[TASK] trigonal ordered Mg0.25Zn0.75S0.625Se0.375 (#156), Hg_Zn center (site 3 of 6), 1 in every 18 substituted: computed widest gap in the density of states around E_F = 2.818 eV, computed energy gap between occupied and unoccupied states = 2.818 eV
[HISS] monoclinic MgHg3Zn2S6 (#8), As_S center (next to 2 Hg and 2 Zn), 1 in every 18 substituted: computed widest gap in the density of states around E_F = 0.863 eV, total spin magnetic moment of the cell = 1 μ_B, maximum site-projected spin moment = 0.250 μ_B
[HLE17] rhombohedral ordered ZnS0.5Te0.5 (#160), Sb_S center (site 1 of 2), 1 in every 8 substituted (remark: doubtful: the moment doesn't fit the electron count, so bands are partly filled on this k-mesh): computed widest gap in the density of states around E_F = 1.269 eV, computed energy gap between occupied and unoccupied states = 0.000 eV [experiment: undoped ZnS0.5Te0.5 (alloy): band gap 2.36 eV]
[HSE] tetragonal Mg3BN3 (#123), Ni_B center, 1 in every 4 substituted (remark: doubtful): computed widest gap in the density of states around E_F = 0.935 eV
[HSE] monoclinic SnGe5Se3Te3 (#8), neutral V_Ge center (site 1 of 5), simulation box of 36 atoms: computed widest gap in the density of states around E_F = 0.790 eV, computed energy gap between occupied and unoccupied states = 0.000 eV
[B3LYP] Ra2AsI (R-3m): computed widest gap in the density of states around E_F = 2.240 eV, computed energy gap between occupied and unoccupied states = 2.240 eV
[N12] Ag2GeS3 (Cc), Cd substituting for Ag (site 1 of 2), 1 in 12: computed widest gap in the density of states around E_F = 0.374 eV, computed energy gap between occupied and unoccupied states = 0.000 eV [experiment: Ag2GeS3 (Cmc21): optical gap 2.04 eV (extrapolated as for an indirect gap, at an unstated temperature, by diffuse reflectance, on a polycrystalline sample)]
[LDA] tetragonal ordered BeS0.5Se0.5 (#115), As_S center, 1 in every 16 substituted (remark: doubtful: the moment doesn't fit the electron count, so bands are partly filled on this k-mesh): computed widest gap in the density of states around E_F = 1.833 eV, computed energy gap between occupied and unoccupied states = 0.000 eV
[HSE] In7GaAs8 (Cm), Cd substituting for In (site 4 of 5), 14.3% Cd: computed widest gap in the density of states around E_F = 0.263 eV, computed energy gap between occupied and unoccupied states = 0.000 eV
[DD-RSH-CAM] monoclinic K2BaThS4 (#10): computed widest gap in the density of states around E_F = 4.042 eV, computed energy gap between occupied and unoccupied states = 4.042 eV
[GGA-PBEsol] trigonal Mg2Cd4S3Se3 (#156), neutral V_S center (next to 3 Cd and 1 Mg), simulation box of 36 atoms: computed widest gap in the density of states around E_F = 1.312 eV, computed energy gap between occupied and unoccupied states = 1.312 eV
[DD-RSH-CAM] cubic BaZrO3 (#221): computed widest gap in the density of states around E_F = 5.950 eV, computed energy gap between occupied and unoccupied states = 5.950 eV [experiment: band gap 5.3 eV (cubic perovskite)]